PtBr₂ (platinum(II) bromide) in C2/m, no. 12; r2SCAN+rVV10; formation energy -0.2 eV/atom [expt.: PtBr2 (phase not stated): formation enthalpy = -82 kJ/mol (298 K)]
ZrReMn in Imma, no. 74; DFT-PBE; formation energy -0.3 eV/atom
Ti₂PS in P6₃/mmc, no. 194; DFT-PBE; formation energy -1.3 eV/atom
YCoO₃ (yttrium cobaltite) in Pnma, no. 62; r2SCAN+U; formation energy -2.6 eV/atom
NiSi (nickel monosilicide) in P6₃/mmc, no. 194; DFT-PBE; formation energy -0.4 eV/atom [expt.: NiSi (Pnma): formation enthalpy = -86.3 kJ/mol]
Te₈IBr in P1, no. 1; optB86b-vdW; formation energy 0.0 eV/atom
hexagonal osmium monoboride; DFT-PBEsol; formation energy -0.3 eV/atom
CoCl₂ (cobalt(II) chloride) in Fm3̄m, no. 225; r2SCAN+rVV10; formation energy -0.7 eV/atom [expt.: CoCl2 (CdCl2 type, R-3m): formation enthalpy = -325.5 kJ/mol, or -1.125 eV/atom]
InAlNSb in P3m1; DFT-PBEsol; formation energy 0.0 eV/atom
Cs₂ScSbTe₄ in P2/m, no. 10; r2SCAN+D3; formation energy -1.0 eV/atom
Sn2IF3 in P-3m1; DFT-HSE06; formation energy -1.9 eV/atom
BeBN in Cmcm, no. 63; DFT-r2SCAN; formation energy -0.7 eV/atom
K₃Li₅S₄ in P4̄3m, no. 215; DFT-r2SCAN (remark: doubtful: it includes the strain energy of another functional's geometry); formation energy -1.2 eV/atom
MgZn2O3 in I4/mmm; DFT-r2SCAN; formation energy -2.1 eV/atom
Mg₂SbSeI₅ in Cm, no. 8; rev-vdW-DF2; formation energy -0.8 eV/atom
Y₂Se₃Br in Immm, no. 71; rev-vdW-DF2; formation energy -1.8 eV/atom
Na₂PdH₆ in Fm3̄m, no. 225; DFT-r2SCAN; formation energy -0.2 eV/atom
TiW₂NiB₃ in C2/m, no. 12; r2SCAN+rVV10; formation energy -0.6 eV/atom
Tl2AgAuTe4 in I-42m; HSEsol; formation energy 0.0 eV/atom
LaGaTeO6 in P312; DFT-HSE06; formation energy -2.1 eV/atom
NS₂O₂ in Cm, no. 8; r2SCAN+D4; formation energy -0.3 eV/atom
Sm₄Pt₇Al₆ in Im3̄m, no. 229; DFT-PBE; formation energy -1.1 eV/atom
NbCo₃B₂ in R3̄m, no. 166; DFT-PBE; formation energy -0.5 eV/atom
Nb2O4BrCl in Pmn21; DFT-r2SCAN; formation energy -2.4 eV/atom
FrCaI₃ in Pnma, no. 62; r2SCAN+rVV10; formation energy -1.8 eV/atom
KCaBi in F4̄3m, no. 216; DFT-r2SCAN; formation energy -0.7 eV/atom
LuWB₄ in Cmmm, no. 65; DFT-r2SCAN; formation energy -0.6 eV/atom
Zr₆CuIn₂ in P6̄2m, no. 189; DFT-r2SCAN; formation energy -0.2 eV/atom
beta-tellurium trioxide; r2SCAN+U; formation energy -1.0 eV/atom [expt.: formation enthalpy = -348 kJ/mol, or -0.902 eV/atom (298 K)]
Ta₄C₃N in P6₃/mmc, no. 194; DFT-r2SCAN; formation energy -0.8 eV/atom
Fe₅S₁₂ in P1̄, no. 2, spin-paired calculation; r2SCAN+rVV10; formation energy -0.4 eV/atom
PbNiO₃ (lead nickelate) in Pnma, no. 62; DFT-r2SCAN; formation energy -1.1 eV/atom